When Cd0.5Zn0.5Se (alloy, F-43m) is measured, the band gap is 2.1 eV (experimental value quoted from Adachi's 2009 compilation). We ran DFT-HSE06 on ordered Cd0.5Zn0.5Se (space group R3m, rhombohedral) and found that its theoretical smallest direct gap is 1.73 eV, its theoretical fundamental gap including spin–orbit effects is 1.59 eV and its theoretical minimum vertical band gap in the presence of SOC is 1.59 eV.
We ran HSE06 + spin-orbit coupling on conduction electrons in BeAs2 (space group C2/c, monoclinic) and found that its (S²σ/τ)_max at room temperature subject to abs(S) ≥ 100 μV/K is 14 ×10¹⁰ W/(m K² s).
When Sr3PaO6 (space group P21/c) is calculated with DFT-r2SCAN, the formation energy per atom is -3.20 eV atom⁻¹.
When ilmenite-type CuVO3 (space group R-3, rhombohedral) (T = 300 K) is calculated with DFT-r2SCAN, the phonon frequency at which cumulative κ_lat reaches 50% of the total is 65 cm⁻¹ and the phonon frequency at which cumulative κ_lat reaches 90% of the total is 247 cm⁻¹.
When BiClTe on BiOI is calculated with r²SCAN+rVV10 with HSE06 band edges (remark: this method failed a lab check: barrier for holes), the E_v(BiOI) - E_v(BiClTe) is -0.881 eV.
When CaNiCu2 (space group R-3m) is calculated with DFT-r2SCAN, the Ca-3d N(E_F) per eV per Ca atom is 0.25, the Ni-3d N(E_F) per eV per Ni atom is 0.52 and the Cu-3d N(E_F) per eV per Cu atom is 0.11.
When Mn2NiPt6 (space group Fmmm, orthorhombic) is calculated with DFT-r2SCAN, the DOS at the Fermi level (SOC included) is 0.71 per eV per atom and the atomization energy per atom with SOC is 5.05 eV atom⁻¹.
When ordered Zr0.5Ti0.5Si2 (space group P-1, triclinic) is calculated with N12-SX, the theoretical energy band gap is 0.00 eV.
We ran DFT-r2SCAN on CaRhCu (space group Imma, orthorhombic) and found that its formation energy per atom is -0.35 eV atom⁻¹.
When conduction electrons in tetragonal BaO2 (space group I4/mmm, tetragonal) is calculated with PBEsol on HSE06 bands, the total density-of-states effective mass at room temperature is 0.65 m_e, the effective density of states (300 K) is 1.3 ×10¹⁹ per cm³, the model-predicted Seebeck coefficient α at a doping level of 1e18 cm⁻³ and T = 300 K is -390 uV/K, the modeled (S²σ)_max at room temperature is 1.6 μW/(cm K²), the high-frequency relative permittivity is 3.20 and the static dielectric constant ε_0 is 18.6.
We ran r²SCAN+U+rVV10 on LiMn3Cl8 (space group C2/m, monoclinic) and found that its V/N is 22.0 Å3/atom.
When CuZn2AlTe4 (space group I-42m, tetragonal) is calculated with r²SCAN+rVV10 (remark: without LO-TO splitting), the highest phonon wavenumber at q = 0 (without LO–TO splitting) is 308 cm⁻¹.
We ran DFT-r2SCAN on Li4SnSb2 (space group R-3m, rhombohedral) and found that its shortest Li–Sb bond length is 2.84 Å and its shortest Li–Sn bond length is 3.03 Å.
We ran WC on ZrTaTi2Ge2 (space group P4mm, tetragonal) and found that its density of states within about 0.2 eV of the Fermi energy is 0.721 states/eV per atom.
We ran r²SCAN+U on KLi2CeI6 (space group R3) and found that its electron effective mass for density of states calculations is 35 m_e, its electron effective density of states (Nc) at room temperature is 5.2e+21 cm^-3, its energy offset of the next same-spin conduction band is 0.00 eV, its E_CBM(opposite spin) − E_CBM is 0.88 eV, its DOS effective mass m*_DOS (holes) is 20 m_e and its N_V (300 K) is 2.3e+21 cm^-3.
We ran DFT-r2SCAN on K4MgPu3O12 (space group Im-3m, cubic) and found that its shortest Pu–O bond length is 1.95 Å, its shortest Mg–O bond length is 2.23 Å and its shortest K–O bond length is 2.96 Å.